Calculated properties

MS2 run on IrTi [Cmmm, orthorhombic], -1.5% biaxial strain in the (001) plane finished: density of states within about 0.2 eV of the Fermi level = 0.660 states/eV per atom, mean Fermi velocity = 3.721 10⁵ m/s
DFT-r2SCAN run on Ga2O3 [Cmc21] finished: field gradient Vzz (Ga) = -8.91 ×10²¹ V/m², field gradient's asymmetry (Ga) = 0.26, quadrupole coupling size (Ga) = 36.8 MHz, highest NQR line (Ga) = 18.6 MHz; vs experiment: Ga2O3 (C2/m): quadrupole coupling 17.4 MHz (for Ga, for ⁶⁹Ga at the four-coordinate site, the larger coupling, by solid-state NMR, on a powder)